First-principles data

monoclinic OsSbSe [P2_1/c] was studied in r²SCAN, where its static dielectric constant equals 24.9.
MgIn2Ga6 [P6/mmm] was studied in r²SCAN, where its principal EFG component V_zz at the Mg site equals 0.23 ×10²¹ V/m², its Mg-site field-gradient asymmetry parameter equals 0.00, its Mg quadrupolar coupling constant C_Q (absolute value) equals 1.13 MHz, its highest zero-field quadrupole resonance frequency of the Mg nuclei equals 0.338 MHz, its principal EFG component V_zz at the In site equals 1.44 ×10²¹ V/m² and its In-site field-gradient asymmetry parameter equals 0.00.
Within r²SCAN, UCu4Ag [F-43m] is found to have a D_calc of 10.9 g/cm3.
tetragonal lead titanate [P4mm] was studied in SevenNet-0 (machine-learned potential) (remark: doubtful: it relaxed to a cell whose proportions differ from the given one's by over 8%), where its V/N equals 14.3 Å³ per atom. Experiment gives PbTiO3 (P4mm) a volume of 12.67 Å³/atom (158 K, diffraction).
Within r2SCAN shifted to the HSE06 gap, rhombohedral Cu3TeS3Br [R3m] is found to have a n_⊥c (λ = 589 nm) of 3.60 and a real part of the refractive index for E ∥ c at 589 nm of 3.13.
Within r2SCAN+rVV10, a-As29Ge28Se43 (remark: a learned potential made the glass; this method failed its lab check; its conductivities tend to be low) is found to have an Allen-Feldman thermal conductivity at 100 K of 0.150 W/m·K, an Allen-Feldman thermal conductivity at 150 K of 0.161 W/m·K, an Allen-Feldman thermal conductivity at 200 K of 0.166 W/m·K, an Allen-Feldman thermal conductivity at 250 K of 0.168 W/m·K, an Allen-Feldman thermal conductivity at 400 K of 0.171 W/m·K and an Allen-Feldman thermal conductivity at 500 K of 0.172 W/m·K.
Within r²SCAN, sulvanite-type copper tantalum sulfide (remark: without LO-TO splitting) is found to have a highest optical phonon frequency at Γ of 420 cm⁻¹. Measurements on Cu3TaS4 (P-43m) find a highest zone-centre phonon of 413 cm⁻¹ (nanostructure, Raman).
monoclinic Ba2O3H2 [C2/m] was studied in r²SCAN, where its D_calc equals 5.02 g/cm3, its signed distance to the hull of all other phases (positive above) equals 19 meV atom⁻¹ and its atomisation energy per atom equals 4.62 eV/atom.
Within r2SCAN+rVV10, orthorhombic TaRb3Te2S2 [Fmm2] is found to have a hole mass along the b-axis of 0.62 mₑ, a m*_h,∥c of 1.0 mₑ and a m_h* along a of 16 mₑ.
LaPS4 [I41/acd] was studied in r²SCAN, where its D_calc equals 3.27 g/cm3, its signed distance to the hull of all other phases (positive above) equals -141 meV atom⁻¹ and its atomisation energy per atom equals 4.52 eV/atom.
rhombohedral ScYPTe [R3m] was studied in r²SCAN, where its visible light transmission (VLT) through a 10 nm film equals 44 %, its hyperbolic bandwidth equals 0.48 eV and its avg. Im ε_inter for λ from 800 to 2500 nm equals 3.4.
Within PET-OMAD-S (machine-learned potential), hexagonal Y2RbCsSe4 [P-6m2] is found to have a lowest q = 0 optical phonon frequency ν_opt (minus sign if imaginary) of 36.22 cm⁻¹, a κ_l,avg (300 K) of 2.554 W/m·K, a lattice thermal conductivity perpendicular to the c axis at 300 K of 3.126 W/m·K, a c-axis lattice thermal conductivity at 300 K of 1.408 W/m·K and a mean phonon thermal conductivity κ_ph at 300 K, excluding phonon-isotope scattering of 2.571 W/m·K.
Within HSE06, monoclinic HgCu2SiTe2Se2 [C2] is found to have a calculated bandgap energy of 0.84 eV.
Within r2SCAN+rVV10 with HSE06 band edges, tetragonal LaSF (001) grown on tetragonal InGaAs2 (100) [zincblende (110)] is found to have an E_v(LaSF) - E_v(InGaAs2) of -2.26 eV and an E_c(LaSF) - E_c(InGaAs2) of -0.466 eV.
Ni2Pt3 [I4/mmm] was studied in r²SCAN, where its formation energy equals -0.12 eV/atom.
Within HSE06, rhombohedral Ag3K2FrP2 [R-3m] is found to have a calculated minimum direct band gap of 1.59 eV, a calculated energy gap including spin-orbit interaction of 1.53 eV and a calculated minimum direct band gap with spin-orbit coupling of 1.53 eV.
Within r2SCAN + spin-orbit coupling, valence-band holes in tetragonal lanthanum copper oxysulfide (LaCuOS) [P4/nmm] is found to have a peak thermoelectric power factor per relaxation time at 300 K of 12 ×10¹⁰ W/(m K² s), a peak thermoelectric power factor per relaxation time at 600 K of 24 ×10¹⁰ W/(m K² s) and a peak thermoelectric power factor per relaxation time at 900 K of 34 ×10¹⁰ W/(m K² s).
orthorhombic AlNiTa [Amm2] was studied in r²SCAN, where its elastic constant C11 equals 376 GPa, its elastic constant C12 equals 107 GPa, its elastic constant C13 equals 118 GPa, its elastic constant C22 equals 345 GPa, its elastic constant C23 equals 106 GPa and its elastic constant C33 equals 344 GPa.
Within classical Monte Carlo in a field (on HSE06's couplings and r2SCAN+U's moments), orthorhombic vanadium(III) oxyfluoride (VOF) [Pmn2_1] (couplings: orders-hse06, transition: Curie, tesla: 5) is found to have a peak isothermal entropy change in a 5 T field of 8.2 J/(kg K) and a peak magnitude of ΔS_M per unit volume for μ₀ΔH = 5 T of 36 mJ/(cm³ K).
Within r2SCAN+rVV10 shifted to the HSE06 gap, trigonal Sn2RbCsAs2 [P3m1] is found to have a n_⊥c (λ = 589 nm) of 4.09 and a real part of the refractive index for E ∥ c at 589 nm of 3.08.
Within r2SCAN+U, monoclinic HfFeNiO5 [P2_1/c] is found to have a calculated minimum direct band gap of 0.79 eV.
MnGa2Se4 [I-4] was studied in r²SCAN, where its per-axis rms displacement of Mn atoms from equilibrium at 298 K equals 0.118 Å, its per-axis rms displacement of Ga atoms from equilibrium at 298 K equals 0.106 Å and its per-axis rms displacement of Se atoms from equilibrium at 298 K equals 0.107 Å.
Within r²SCAN, RbPbBr3 [R-3c] is found to have a hole conductivity effective mass (directional harmonic mean) of 0.284 mₑ.
orthorhombic ZrCuRbS3 [Cmcm] was studied in r²SCAN, where its barycentre of the filled part of the S 3p band referenced to the valence band edge E_v equals -3.29 eV.
tetragonal Zn2PSe4 [I-42m] was studied in LDA (remark: doubtful: it includes the strain energy of another functional's geometry), where its formation energy equals -0.19 eV/atom.
Within r²SCAN, orthorhombic AgRb3Si4 [Pmmn] is found to have an energy offset between the first and second valence bands of 0.00 eV.
triclinic AuAg3C4N4S4 [P1] was studied in PBEsol, where its hole conductivity effective mass (directional harmonic mean) equals 0.941 mₑ.
Within r2SCAN+rVV10, triclinic VPt2S6 [P-1] is found to have a ∂E_g/∂p of -23.4 meV/GPa, a calculated volume deformation potential of the band gap a_V of 0.78 eV, a calculated dE_g^dir/d ln V of 1.17 eV, a slope of ln(magnetic moment) vs. ln(volume) of 0.11 and a modulus of hydrostatic compression of 33.3 GPa.
H migration by the interstitial mechanism in Ge (diamond-cubic, charge -1) was studied in HSE06, where its migration barrier in all three dimensions equals 0.64 eV.
Within r2SCAN+rVV10 with HSE06 band edges, I4/mmm CaO2(001) on Pc Ag2ZnSiS4(010) is found to have an E_v(CaO2) - E_v(Ag2ZnSiS4) of 0.0822 eV and an E_c(CaO2) - E_c(Ag2ZnSiS4) of 2.21 eV.
Within r²SCAN, cubic NiLaSi [P2_13] is found to have an average Bader volume of La of 22.6 Å3, an average Bader volume of Ni of 18.1 Å3 and an average Bader volume of Si of 19.6 Å3.
Within r2SCAN+rVV10, monoclinic C6H14Mo2N2O8S4Zn [P2_1] is found to have a DOS effective mass m_d* of the conduction band of 16 mₑ, a conduction band effective density of states N_c at 300 K of 1.5e+21 cm⁻³, an energy of the next conduction band above the lowest one of 0.00 eV, a hole DOS effective mass of 21 mₑ, a 300 K effective density of valence-band states N_V of 2.4e+21 cm⁻³ and an energy offset between the first and second valence bands of 0.00 eV.